InSb [P4/nmm, tetragonal], at the lattice parameters of InBi by HSE06+D3(BJ) (remark: without LO-TO splitting) -> highest-frequency Γ mode without LO–TO splitting 155 1/cm; vs measured: unstrained InSb (zincblende, F-43m): highest zone-centre phonon 179.6 cm⁻¹ (300 K, polarized micro-Raman)
GaH8N4Na [P2_1/c, monoclinic] by r2SCAN+rVV10 (remark: has imaginary modes; without LO-TO splitting) -> highest-frequency Γ mode without LO–TO splitting 3555 1/cm
Ag2SSiTe3Zn [Cm, monoclinic] by PBEsol (remark: without LO-TO splitting) -> highest-frequency Γ mode without LO–TO splitting 429 1/cm
calcium titanate-type Al2MgO4 by HSE06 (remark: without LO-TO splitting) -> highest-frequency Γ mode without LO–TO splitting 809 1/cm; vs measured: Al2MgO4 (cubic spinel, Fd-3m): highest zone-centre phonon 768 cm⁻¹ (single crystal, confocal Raman)
La3OSn [Pm-3m, cubic] by HSE06 (remark: without LO-TO splitting) -> highest-frequency Γ mode without LO–TO splitting 352 1/cm
CaMg3 [P6_3/mmc, hexagonal] by r²SCAN (remark: without LO-TO splitting) -> highest-frequency Γ mode without LO–TO splitting 234 1/cm
SrMo6S8 [R-3] by r²SCAN (remark: without LO-TO splitting) -> highest-frequency Γ mode without LO–TO splitting 440 1/cm
AlPt3 [Fm-3m, cubic] by optPBE-vdW (remark: without LO-TO splitting) -> highest-frequency Γ mode without LO–TO splitting 187 1/cm
NaBiF4 [I41/amd], on the lattice of AgBiF4 by HSE06 (remark: without LO-TO splitting) -> highest-frequency Γ mode without LO–TO splitting 416 1/cm
GaO4V [Cmcm, orthorhombic] by MACE-MPA-0 (machine-learned potential) (remark: without LO-TO splitting) -> highest-frequency Γ mode without LO–TO splitting 910 1/cm
HgPd5 [Cmmm, orthorhombic] by r²SCAN (remark: without LO-TO splitting) -> highest-frequency Γ mode without LO–TO splitting 195 1/cm
MoPt3 [P6_3/mmc, hexagonal] by PBEsol (remark: without LO-TO splitting) -> highest-frequency Γ mode without LO–TO splitting 211 1/cm
CaO4Rh2 [Pnma, orthorhombic] by r²SCAN (remark: without LO-TO splitting) -> highest-frequency Γ mode without LO–TO splitting 662 1/cm
Ra2TlTaO6 [Fm-3m] by PET-MAD-S 1.6 (machine-learned potential) (remark: without LO-TO splitting) -> highest-frequency Γ mode without LO–TO splitting 743 1/cm
GaLiS4Zn2 [I-42m, tetragonal] by r²SCAN (remark: without LO-TO splitting) -> highest-frequency Γ mode without LO–TO splitting 398 1/cm
Dy2O7Sn2 [Fd-3m, cubic] by r²SCAN (remark: without LO-TO splitting) -> highest-frequency Γ mode without LO–TO splitting 749 1/cm
Ir3Mn [Pm-3m, cubic] by r²SCAN (remark: without LO-TO splitting) -> highest-frequency Γ mode without LO–TO splitting 201 1/cm
Fe8Mn [I4/mmm, tetragonal] by MEAM (force field) (remark: without LO-TO splitting) -> highest-frequency Γ mode without LO–TO splitting 273 1/cm
MnO8V3 [Cm, monoclinic] by r2SCAN+U (remark: without LO-TO splitting) -> highest-frequency Γ mode without LO–TO splitting 961 1/cm
HfO3Pb [P2_1/m, monoclinic] by PBEsol (remark: without LO-TO splitting) -> highest-frequency Γ mode without LO–TO splitting 661 1/cm
hcp Cd, -1.5% [11-20] uniaxial strain by HSE06 (remark: without LO-TO splitting) -> highest-frequency Γ mode without LO–TO splitting 102 1/cm
LaAu2F8 [I422] by r²SCAN (remark: has imaginary modes; without LO-TO splitting) -> highest-frequency Γ mode without LO–TO splitting 532 1/cm
KSb [P21/c] by r2SCAN+rVV10 (remark: without LO-TO splitting) -> highest-frequency Γ mode without LO–TO splitting 160 1/cm
MoN3Sc [Cmcm, orthorhombic] by r²SCAN (remark: without LO-TO splitting) -> highest-frequency Γ mode without LO–TO splitting 932 1/cm
Ag2RuSc3 [P4/mmm, tetragonal], +2% strain along the [001] axis, no transverse cell relaxation by PBEsol (remark: without LO-TO splitting) -> highest-frequency Γ mode without LO–TO splitting 283 1/cm
ordered Si0.5Ge0.25Sn0.25 [Cm, monoclinic], -1.5% strain along the [010] axis, no transverse cell relaxation by PET-OMAD-S (machine-learned potential) (remark: without LO-TO splitting) -> highest-frequency Γ mode without LO–TO splitting 437 1/cm
triclinic CaO5Si2 by r²SCAN (remark: without LO-TO splitting) -> highest-frequency Γ mode without LO–TO splitting 1067 1/cm
monoclinic Ba2BiO6Ta by r²SCAN (remark: without LO-TO splitting) -> highest-frequency Γ mode without LO–TO splitting 774 1/cm
F6In2Zr [C2/m, monoclinic], +2% strain along the [100] axis, no transverse cell relaxation by r²SCAN (remark: without LO-TO splitting) -> highest-frequency Γ mode without LO–TO splitting 578 1/cm
XeC2O4F2 [C2/m] by HSE06+D3(BJ) (remark: without LO-TO splitting) -> highest-frequency Γ mode without LO–TO splitting 2417 1/cm
CdSe [Fm-3m], +2% biaxial strain in the (001) plane by optB86b-vdW (remark: without LO-TO splitting) -> highest-frequency Γ mode without LO–TO splitting 119 1/cm; vs measured: unstrained CdSe (wurtzite, P63mc): zone-centre TO phonon 169.1 cm⁻¹ (A1, Raman)
Ni2C [I4/mcm], at 8 GPa by PBEsol (remark: without LO-TO splitting) -> highest-frequency Γ mode without LO–TO splitting 426 1/cm